Computed values

r²SCAN run on Hf4ZnGe [#124] finished: volume = 19.3 Å³ per atom
r²SCAN run on B2 TiCo finished: volume = 13.3 Å³ per atom
MACE-MPA-0 (machine-learned potential) run on Sr2PdAl2Ga [#187] finished: volume = 26.3 Å³ per atom
LDA run on cubic cadmium selenide [#216], -1% biaxial strain in the (110) plane finished: volume = 27.3 Å³ per atom; vs lab value: unstrained CdSe (P63mc): volume = 28.05 Å³/atom (diffraction)
r²SCAN run on La3IrNi2Pb3 [P-62m], -1.5% biaxial strain in the (0001) plane finished: volume = 23.2 Å³ per atom
r²SCAN run on Sc4ZnGeC2 [P-6m2] finished: volume = 16.9 Å³ per atom
r²SCAN run on kappa-Hf9W4B finished: volume = 19.3 Å³ per atom
HSE run on high-temperature monoclinic Bi2MoO6 finished: volume = 15.5 Å³ per atom; vs lab value: Bi2MoO6 (Pca21): volume = 13.62 Å³/atom (diffraction)
r2SCAN+rVV10 run on AgHg2NpO6 [P-1] finished: volume = 14.8 Å³ per atom
LDA run on CaAgRhH6 [#216], +0.75% uniaxial strain along [001] finished: volume = 8.8 Å³ per atom
GGA-PBEsol run on Li9NO3 [#221] finished: volume = 8.2 Å³ per atom
r2SCAN+D3(BJ) run on ZrTeFI [#160] finished: volume = 25.2 Å³ per atom
r²SCAN run on Y2PTe [R-3m] finished: volume = 25.9 Å³ per atom
r²SCAN run on Ca3ScPS3 [P4/mmm] finished: volume = 21.9 Å³ per atom
GGA-PBEsol run on RbAg2Se2 [#123] finished: volume = 24.8 Å³ per atom
r²SCAN run on Li4LaAg5 [#123] finished: volume = 17.9 Å³ per atom